Computed values

orthorhombic Mn₄ZnGa₃ (Pmmm) by r2SCAN meta-GGA -> cohesive energy 3.06 eV/atom, states at Fermi level 0.52 per eV per atom, unenhanced Sommerfeld coefficient 9.84 mJ/(mol K²), density 7.24 g/cm³
α-MgSO₄, at 2.5 GPa by DFT (PBEsol) -> lowest optical phonon at the zone centre (negative if imaginary) 146.0 cm⁻¹, mean linear thermal expansion coefficient at 300 K 10.89 10⁻⁶/K, mean Grüneisen parameter at 300 K 1.036, heat capacity at constant pressure at 300 K 96.24 J/(mol K), entropy at 298.15 K 87.60 J/(mol K); vs measured: MgSO4 (Cmcm) at ambient pressure: linear thermal expansion coefficient = 12.5 10⁻⁶/K (300 K, neutron powder diffraction); MgSO4 (orthorhombic) at ambient pressure: standard entropy = 91.6 J/(mol K) (298 K); MgSO4 (phase not stated) at ambient pressure: heat capacity = 96.5 J/(mol K) (298 K)
rhombohedral Ta₂MoN₃ (R32) by PBEsol+DMFT -> electronic heat capacity coefficient γ 6.336 mJ/(mol K²)
tetragonal CaNi₄P₃ (P4/mmm) by r2SCAN meta-GGA -> energy above hull 26 meV/atom, cohesive energy 4.61 eV/atom, states at Fermi level 0.59 per eV per atom, unenhanced Sommerfeld coefficient 11.04 mJ/(mol K²), density 5.80 g/cm³
cubic Y₁₂Co₆Ga (Im3̄) by PBEsol+DMFT at 600 K with a fixed double counting -> magnetic ions' share of the states at the poorer edge of the gap by DMFT, taken as 0 if there is no gap or a wide band sets it 0.00 %, electronic heat capacity coefficient by DMFT 42.2 mJ/(mol K²)
monoclinic Co₂Cu₂Ni (C2/m) by PBEsol+DMFT -> electronic heat capacity coefficient γ 110.70 mJ/(mol K²)
tetragonal TiVO₄ (I4₁md) by PBEsol+DMFT -> electronic heat capacity coefficient γ 42.222 mJ/(mol K²)
TaNi6Ga (P-6m2) by r2SCAN meta-GGA -> energy above hull 79 meV/atom, cohesive energy 5.10 eV/atom, states at Fermi level 0.42 per eV per atom, unenhanced Sommerfeld coefficient 8.00 mJ/(mol K²), density 10.85 g/cm³, formation energy with spin-orbit coupling -0.266 eV/atom
rhombohedral Cu₄Zn₃Ga₂ (R3̄m) by r2SCAN, harmonic, at constant volume -> harmonic heat capacity at 298 K by r2SCAN 214.2 J/(mol K)
rhombohedral TaW₂N₃ (R32) by r2SCAN meta-GGA -> mean linear thermal expansion coefficient at 300 K 6.424 10⁻⁶/K, mean Grüneisen parameter at 300 K 2.292, heat capacity at constant pressure at 300 K 123.18 J/(mol K), entropy at 298.15 K 129.36 J/(mol K)
ZnBe3Te4 (P-43m) by r2SCAN meta-GGA -> volume at 300 K 24.38 Å³/atom, density at 300 K 5.13 g/cm³, static bulk modulus 57 GPa, bulk modulus at 0 K 56 GPa, bulk modulus at 300 K 55 GPa, heat capacity at constant pressure at 300 K 176.0 J/(mol K)
tetragonal Ca₂FePdN (P4/mmm) by r2SCAN meta-GGA -> energy above hull 47 meV/atom, cohesive energy 4.21 eV/atom, states at Fermi level 0.12 per eV per atom, unenhanced Sommerfeld coefficient 1.45 mJ/(mol K²), density 4.70 g/cm³
orthorhombic Mg₄BAsSe₄ (Cmc2₁) by PET-MAD, harmonic, at constant volume, on a structure that the potential relaxed and DFT didn't -> harmonic heat capacity at 298 K by a learned potential 224 J/(mol K)
tetragonal ZrNbMn₂ (110) (P4/mmm), 4.3 Å film by PBEsol+DMFT -> electronic heat capacity coefficient γ 52.96 mJ/(mol K²)
orthorhombic PdAu₅InSb (Amm2) by PBEsol+DMFT -> electronic heat capacity coefficient γ 5.568 mJ/(mol K²)
amorphous Se₀.₅As₀.₃Ge₀.₂ by r2SCAN+rVV10 (remark: a learned potential made the glass) -> vibrational entropy at 300 K 4.79 k_B per atom, zero-point energy 28.0 meV/atom